Task: estimate the r2SCAN meta-GGA result for intermetallic CaAu₄Zn₂Al (#166).
Answer: NN Au–Al separation 2.59 Å, NN Au–Zn separation 2.60 Å and NN Ca–Au separation 3.10 Å

Q: What does r2SCAN meta-GGA give for intermetallic Mg₃RhPt₂In₃ (#189)?
A: The bare intraband plasma frequency ħω_p is 4.81 eV, the smallest principal Drude plasma energy ħω_p is 4.10 eV, the lowest plasmon energy is 12.82 eV, the −ε′/ε″ (633 nm) is 0.90, the solar absorptance of an opaque sample is 31 % and the fraction of daylight transmitted by a 10-nm-thick film is 30 %.

Q: What does DFT (PBEsol) give for the point defect Cr_Ti in B1 TiC (3.7% Cr)?
A: The near-Fermi-level density of states (DOS, window half-width ≈ 0.4 eV) is 0.224 states/eV per atom.

Q: What does r2SCAN meta-GGA give for CaAuGe (Pnma)?
A: The L* is 74, the CIELAB a* is -2, the b* value is -4 and the CIELAB chroma C* is 5.

Q: What does DFT-LDA give for the (100) surface of NbNiGe (Pnma) (9.4 Å film)?
A: The calculated electronic band gap is 0.0 eV.

Q: What does r2SCAN meta-GGA give for monoclinic BiBa₂SbO₆(101̄) surface?
A: The surface energy is 0.8 J m-2.

Task: estimate the r2SCAN meta-GGA result for InGaO₃ (indium gallium oxide) (#148).
Answer: fixed-lattice dE_VBM/dT at 300 K 0.33 meV/K, VBM ZPR (fixed lattice) 262 meV and fixed-lattice ΔE_VBM(300 K) 314 meV

Q: What does r²SCAN+rVV10 give for orthorhombic BiSbSe₃(100) surface?
A: The valence band maximum below the vacuum level is 5.5 eV.

Q: What does r2SCAN meta-GGA give for Sm2Mo4O15 (P-1)?
A: The E_f is -2.6 eV/atom.

Task: estimate the r²SCAN+DMFT at 600 K with a fixed double counting, paramagnetic, with an assumed rate for phonons result for intermetallic FeZn₃ (#221) (double counting: fixed, bands: r2scan, kelvin: 600).
Answer: dc resistivity ρ at T = 600 K (DMFT) 96 μΩ-cm

Q: What does HSE06 hybrid DFT give for MoB₃As₅ (#156)?
A: The calculated min. direct gap is 0.82 eV.

Q: What does HSE06 hybrid DFT give for the (Al_Hf + Sn_Hf) complex in monoclinic HfO₂ (remark: the host may rearrange around Al_Hf–Sn_Hf(+1))?
A: The net magnetic moment of the defect with charge +1 is 2 μ_B.

Task: estimate the MACE-MPA-0 (machine-learned potential) result for 3R beta-CuCNS.
Answer: average volume per atom 18 A^3/atom
In the lab, CuCNS (Pbca) shows a volume of 16.53 Å³/atom (diffraction).

Q: What does r2SCAN meta-GGA give for LuScO₂ (lutetium scandium oxide) (#166)?
A: The elastic stiffness constant C44 is 57.06 GPa, the Voigt-Reuss-Hill Poisson ratio ν_VRH is 0.297, the isotropic aggregate V_P is 5.678 km/s, the polycrystalline shear wave velocity is 3.049 km/s and the Θ_D (elastic) is 403.4 K.

Q: What does DFT-LDA give for LiAg₃I₄ (lithium silver iodide) (#121) (remark: doubtful: it includes the strain energy of another functional's geometry)?
A: The E_f is -0.7 eV/atom.

Task: estimate the r2SCAN meta-GGA result for intermetallic Fe₅Co₃ (#123).
Answer: g(E_F) 0.28 per eV per atom